Calculated properties

TbSiBO5 [P31] | r2SCAN (remark: without LO-TO splitting) | top zone-centre optical mode 1166 1/cm
MoGeSi [Fdd2] | PBEsol (remark: without LO-TO splitting) | top zone-centre optical mode 361 1/cm
BeCdZnTe3 [P3m1] | PBEsol (remark: without LO-TO splitting) | top zone-centre optical mode 464 1/cm
zinc-blende AlP [F-43m], -1.5% biaxial strain in the (001) plane | PBEsol (remark: without LO-TO splitting) | top zone-centre optical mode 447 1/cm [observed: unstrained AlP (F-43m): zone-centre TO phonon 440.3 cm⁻¹]
B1 RbBr, at 4.5 GPa | PBE (remark: without LO-TO splitting) | top zone-centre optical mode 123 1/cm [observed: RbBr (Fm-3m): highest zone-centre phonon 88 cm⁻¹ (film, far-infrared transmission)]
RhCuAl2 [P4/mmm] | r2SCAN (remark: without LO-TO splitting) | top zone-centre optical mode 376 1/cm
K2(ClF4)(HF2) [C2/m] | HSE06 (remark: without LO-TO splitting) | top zone-centre optical mode 1397 1/cm
infinite-layer CaCuO2, at 10 GPa | PBEsol (remark: without LO-TO splitting) | top zone-centre optical mode 659 1/cm [observed: CaCuO2 (infinite-layer, P4/mmm): highest zone-centre phonon 573 cm⁻¹ (film, 300 K, infrared reflectivity)]
W3MoS8 [P-6m2], +0.5% [1-100] uniaxial strain | GFN1-xTB (tight binding) (remark: without LO-TO splitting) | top zone-centre optical mode 449 1/cm
Cu3SbTe4 [P-43m] | PBEsol (remark: without LO-TO splitting) | top zone-centre optical mode 168 1/cm
half-Heusler TiNiGe | PET-OMat-S (machine-learned potential) (remark: without LO-TO splitting) | top zone-centre optical mode 274 1/cm
PbSnSe2 [R-3m] | PBEsol (remark: without LO-TO splitting) | top zone-centre optical mode 142 1/cm